When HfAs in Fm-3m is calculated with GGA-PBE, the ρ is 10.56 g/cc, the E_hull (compound itself excluded from the hull) is 92 meV/atom, the cohesive energy is 5.59 eV/atom and the density of states at the Fermi level is 0.47 per eV per atom.
We ran PBE0 on V2O3F in Amm2 and found that its electronic band gap at the PBE0 level is 2.71 eV.
When Ti2AlC MAX phase (ε_biax = -1.5% in the (0001) plane) is calculated with SevenNet-l3i5 (machine-learned potential), the E_strained − E_unstrained is 6.224 meV/atom and the average of the two in-plane principal stresses (tension taken as positive) is -4.894 GPa.
We ran PET-MAD-S 1.6 (machine-learned potential) on GaSb (ε_biax = -1% in the (001) plane) (remark: without LO-TO splitting) and found that its ω_max(Γ) is 225 cm^-1. Measurements on unstrained GaSb (zinc blende, F-43m) find a highest zone-centre phonon of 225.6 cm⁻¹ (Raman scattering).
We ran r²SCAN on Ti5Sn3S in No. 193 and found that its electrical resistivity at 300 K is 71.8 μΩ cm.
We ran GGA-PBEsol on InAlO3 in No. 155 (ε_biax = -0.8% in the (11-20) plane) (remark: doubtful) and found that its m_h* (harmonic average over directions) is 1.259 m_0.
We ran GGA-PBE on LaSnP2 in P4/nmm and found that its ρ is 5.06 g/cc, its E_hull (compound itself excluded from the hull) is 146 meV/atom, its cohesive energy is 4.29 eV/atom and its density of states at the Fermi level is 0.24 per eV per atom.
We ran PBEsol with the coupling to phonons on o-MAX TiMo2AlC2 and found that its electronic heat capacity coefficient γ_el is 10.04 mJ/(mol K²).
We ran r2SCAN+rVV10 on In2TeS in No. 6 and found that its magnetic moment is 0.00 Bohr magnetons per atom.
When SnSi4 in No. 8 is calculated with r²SCAN, the theoretical lowest direct band-gap energy E_dir is 0.694 eV.
We ran r²SCAN on Ca2Pd in No. 62 and found that its width of the hyperbolic energy window is 0.00 eV, its metric chroma (C*) is 16, its L* value is 80, its red–green coordinate a* is -1, its colour coordinate b* is 16 and its lowest principal plasma energy is 3.05 eV.
When KTaBr6 in No. 216 is calculated with r2SCAN+rVV10, the magnetic moment is 0.00 Bohr magnetons per atom.
We ran r2SCAN+rVV10 on Cs2NaCrCl6 in No. 225 and found that its cell volume per atom is 26.6 Å³/atom.
We ran GFN1-xTB (tight binding) on BeTe in F-43m (+2.4% biaxial strain in the (110) plane) and found that its E_strained − E_unstrained is 14.89 meV/atom and its average of the two in-plane principal stresses (tension taken as positive) is 4.499 GPa.
We ran r2SCANh on HgSnP2Se6 in P-1 and found that its theoretical smallest direct gap is 2.15 eV and its ρ is 5.13 g/cc.
When NbW in Pm-3m is calculated with LAK, the theoretical bandgap energy is 0.00 eV.
When FeWCl6 in No. 9 is calculated with r2SCAN+U+rVV10, the ρ is 3.97 g/cc and the E_hull (compound itself excluded from the hull) is 18 meV/atom.
When CsLi2(NH2)3 in No. 63 is calculated with r²SCAN, the cell volume per atom is 10.9 Å³/atom. In the lab, CsLi2(NH2)3 (Cmcm) shows a volume of 11.04 Å³/atom (diffraction).
We ran HSE06@PBE on BaBe2N2 in No. 140 (lattice fixed to that of SrBe2N2) and found that its theoretical lowest direct band-gap energy E_dir is 2.721 eV.
When Mn3Br8 in No. 166 is calculated with r2SCAN+rVV10, the magnetic moment is 1.18 Bohr magnetons per atom.
When Rb3Sr2Pd10Tl5 in No. 12 is calculated with r²SCAN, the magnetic moment is 0.00 Bohr magnetons per atom.
When Ti2CGe MAX phase is calculated with RPBE, the cell volume per atom is 13.8 Å³/atom.
When Cd3Pb in No. 221 is calculated with WC (remark: doubtful), the mean density of states in a window of roughly ±0.4 eV centred on E_F is 0.413 states/eV per atom.
We ran GGA-PBE on MnV2O4 in No. 227 and found that its formation energy from the elements is -2.02 eV/atom.
When MnNi2Pt in No. 139 is calculated with r²SCAN, the theoretical bandgap energy is 0.00 eV.
When PdTiF8 in No. 5 is calculated with r²SCAN, the energy required to liberate one F2 molecule is 1.76 eV per molecule and the weight fraction released as F2 in the first step is 6.2 %.
We ran r2SCAN+rVV10 on TlBaSe2 in No. 121 and found that its ρ is 6.94 g/cc, its E_hull (compound itself excluded from the hull) is 24 meV/atom and its cohesive energy is 3.85 eV/atom.
When ScGaN2 in No. 156 (ε_biax = +2% in the (0001) plane) is calculated with GGA-PBE, the cell volume per atom is 13.5 Å³/atom.
When LiCu2As in No. 225 is calculated with GGA-PBEsol, the ρ is 6.85 g/cc and the density of states at the Fermi level is 0.09 per eV per atom.
We ran r2SCAN+rVV10 on Li6Mg5In4Cl20 in I4/mmm and found that its ρ is 2.84 g/cc, its E_hull (compound itself excluded from the hull) is 30 meV/atom and its cohesive energy is 3.48 eV/atom.
We ran r²SCAN on KH2PO4 in No. 43 and found that its cell volume per atom is 12.1 Å³/atom. In experiments on KH2PO4 (Fdd2), the volume is 11.85 Å³/atom (diffraction).
When Hf3Si2 in P4/mbm is calculated with r²SCAN, the width of the hyperbolic energy window is 0.00 eV, the metric chroma (C*) is 4, the L* value is 75, the red–green coordinate a* is 0.00, the colour coordinate b* is 4 and the lowest principal plasma energy is 3.32 eV.